Simulation summary

We ran DFT-r2SCAN on LiSc5S8 in P-1 and found that its average volume per atom is 20.6 A^3/atom.
When rutile GeO2 in P42/mnm is calculated with DFT-PBE, the average volume per atom is 9.8 A^3/atom. Experimentally, it has a volume of 9.21 Å³/atom (diffraction).
We ran DFT-PBEsol on CdTiSb2 in R3m, no. 160 and found that its average volume per atom is 25.4 A^3/atom.
We ran r2SCAN+rVV10 on P2Se2S in C2, no. 5 and found that its average volume per atom is 24.6 A^3/atom.